First-principles data

hausmannite (trimanganese tetraoxide) | HSE06 hybrid DFT | calculated band gap: 2.77 eV
RbCrP2Se2S5 (space group C2) | r²SCAN+rVV10 | volume: 25.0 Å³ per atom
trigonal silver fulminate (AgNCO) | r²SCAN+D3(BJ)-ATM | static dielectric constant: 6.3
LaPd2SbP (space group P4/nmm, tetragonal), (001)-oriented surface, terminated by half a plane of Pd, with Sb beneath | r2SCAN meta-GGA | tensile surface stress averaged over directions: 0.7 N/m
Co5Ir2 (space group C2/m, monoclinic), 193Ir Mössbauer spectroscopy | r2SCAN meta-GGA | isomer shift against Ir metal (Ir): 0.65 mm/s
Cu2HgSnS4 (space group I-42m), -1.5% biaxial strain in the (001) plane | MACE-MPA-0 (machine-learned potential) | lowest optical phonon at the zone centre (negative if imaginary): 46.20 cm⁻¹
Fe3Al (space group Fm-3m) | BLYP | formation energy: -0.19 eV per atom [lab value: formation enthalpy -0.202 eV/atom (assessed experimental data)]
LiTl(CO3)2 (space group R-3, rhombohedral) | r²SCAN + spin-orbit coupling | valence spin splitting: 0.00 meV | valence spin splitting coefficient α: 0.00 eV Å | conduction spin splitting: 0.00 meV | conduction spin splitting coefficient α: 0.00 eV Å